Calculated properties

Compound	Symmetry	System	Theory	Remark	Result	lab value
monoclinic PaSm2Na2S6	C2/m	-	r²SCAN+rVV10 shifted to the HSE06 gap	4f levels left out	calculated onset above band gap 0.06 eV; onset of direct absorption at 10 per μm 2.11 eV; direct absorption at 589 nm 10 per μm; efficiency of an ideal solar cell 0.5 μm thick by direct absorption 23.7 %	-
tetragonal Ga3CuAs2Te2	P-4m2	biaxially strained by +1% in the (110) plane	DFT-r2SCAN	-	strain normal to the (110) plane -0.966 %	-
orthorhombic NbGaO4	Cmmm	-	DFT (LDA)	-	volume 10.6 Å³/atom	NbGaO4 (C2): volume 12.59 Å³/atom (diffraction)
triclinic MnZnSiO5	P-1	-	r²SCAN+U	-	electron mass (at 2° from c) 2.8 m_e; electron mass (at 15° from a) 13 m_e; electron mass (at 2° from the normal to the ac plane) 21 m_e	-
triclinic In2ZnSe2S2	P1	-	r²SCAN+rVV10	-	electron density of states mass 0.18 m_e; effective density of conduction states at 300 K 1.9e+18 per cm³; distance to the next conduction band 1.44 eV; hole mass 0.65 m_e; hole density of states mass 1.1 m_e; effective density of valence states at 300 K 2.9e+19 per cm³	-
tetragonal ZnCdTe2	I-42d	-	r²SCAN+rVV10	-	shear modulus 18.5 GPa; Young's modulus 49.2 GPa; Poisson ratio 0.33; density 5.77 g/cm³; hydrostatic bulk modulus 47.2 GPa; universal anisotropy index 0.82	-
triclinic PtNi	P-1	-	DFT-r2SCAN	-	formation energy -0.09 eV/atom	PtNi (P4/mmm): formation enthalpy -19 kJ/mol (298 K, calorimetry)
LiSr3NbO6	R-3c	holes	r²SCAN + SOC	-	Seebeck coefficient at 900 K (doping 1e+18 per cm³) 849 μV/K; Seebeck coefficient at 900 K (doping 1e+19 per cm³) 651 μV/K; Seebeck coefficient at 900 K (doping 1e+20 per cm³) 452 μV/K; Seebeck coefficient at 900 K (doping 1e+21 per cm³) 256 μV/K	-